Calculated properties

With r2SCAN meta-GGA, we obtain for LiAl4O5(OH)3 [Cm] a high-frequency relative permittivity of 2.85, a lowest zone-centre optical mode frequency of 47 cm^-1, a maximum zone-center phonon frequency with LO-TO splitting of 2775 cm^-1 and a mean polar phonon frequency of 414 cm^-1.
With r2SCAN meta-GGA, we obtain for Cu4 Ga1 Si3 Th2 [P-4m2] a maximum ρλ over the transport axes of 37.7 ×10⁻¹⁶ Ω m².
Calculations on Ruddlesden-Popper Ba2SnO4 [I4/mmm] with HSE06 hybrid DFT yield an atomic volume of 16.3 Å3/atom. Experimentally, it has a volume of 16.17 Å³/atom (diffraction).
Calculations on Mg1 O6 Sc2 Sn1 [R3] with r2SCAN meta-GGA yield an arithmetic mean of the Voigt and Reuss shear moduli of 83.95 GPa, an isotropic Young's modulus in the Voigt–Reuss–Hill (VRH) scheme of 216.7 GPa, a second-order elastic constant C11 of 305.9 GPa, a second-order elastic constant C12 of 141.4 GPa and a second-order elastic constant C13 of 104.3 GPa.
Calculations on Cr1 V1 [Imma] with r2SCAN meta-GGA yield a reflectance at 450 nm of 58 %, a reflectance at 550 nm of 55 %, a reflectance at 633 nm of 52 % and a reflectance at 650 nm of 51 %.
With r²SCAN+rVV10, we obtain for the (105) surface plane of Ag1 Ga1 Mg1 Te3 [I-42d] (remark: perhaps lowered by a distortion) a surface formation energy of 0.45 J/m2.
Calculations on Zr2Ru3Sb2 [R3m] with HSE06 hybrid DFT yield a high-frequency relative permittivity of 20.3, an index of refraction (n) of 4.50, a Δn of 0.087, a sub-bandgap reflectance of 0.405 and a high-frequency polarizability α_∞ of 26.6 Å³ per formula unit.
Calculations on the (100) surface plane of N2 O6 Pd1 [P21/c] (top layer half a layer of O, then O) with r²SCAN+rVV10 yield a displacement of surface oxygen atoms away from the middle of the slab of -0.05 angstrom.
With r²SCAN+U+rVV10, we obtain for Ag2 Ce1 Cl8 Cu1 [P-1] a mean Bader atomic volume of silver of 18.4 Å³, a mean Bader atomic volume of cerium of 17.9 Å³, a mean Bader atomic volume of copper of 11.2 Å³ and a mean Bader atomic volume of chlorine of 27.9 Å³.
With r²SCAN+rVV10, we obtain for Au4 Ba3 Bi2 [C2/m] an electric field gradient V_zz at Bi of -58.4 ×10²¹ V/m², a η_Q(Bi) of 0.22, a modulus of the bismuth nuclear quadrupole coupling e²Qq/h of 596 MHz and a highest ν_NQR(Bi) of 99.0 MHz.
With r2SCAN meta-GGA, we obtain for Mg2 N6 Sc1 Ta3 [C2/m] a real permittivity ε′ at 633 nm of -3.3 and an Im(ε) at 633 nm of 3.3.
With r2SCAN meta-GGA, we obtain for Cu1 La1 S2 [P3m1] (+1.5% shear strain between [0001] and [1-100]) a lowest zone-center optical phonon frequency (negative if imaginary) of 50.41 cm^-1.
Calculations on a random substitutional alloy of MnxSc1−xPd (x = 0.25) [Pm-3m] with r2SCAN meta-GGA yield a ΔE_mix of 19.2 meV atom⁻¹, an interaction parameter Ω of 0.205 eV per shared site, a volumetric mass density of 7.45 g/cc and a volume in excess of the Vegard's law prediction of 0.3 %.
With r2SCAN meta-GGA, we obtain for Mn1 N4 Ti3 [Pm-3m] a formation energy of -1.61 eV atom⁻¹.
Calculations on N3 Y1 Zn3 [P63/mmc] with SevenNet-0 (machine-learned potential) yield an incompressibility of 137 GPa.
Calculations on CuC2NH2Br [P-1] with r²SCAN+rVV10 yield a C–H nearest-neighbor distance of 1.08 angstrom, a C–N nearest-neighbor distance of 1.34 angstrom, a Cu–N nearest-neighbor distance of 1.97 angstrom and a Cu–Br nearest-neighbor distance of 2.48 angstrom.